First-principles data

Calculations on the Ge4Si (1 0 0) surface (C2/m) (H-terminated 11.5 Å slab) with HSE06@PBE yield a calculated energy band gap of 1.59 eV. Experimentally, bulk Ge0.8Si0.2 (diamond, random alloy, Fd-3m) has a band gap of 0.85 eV (300 K).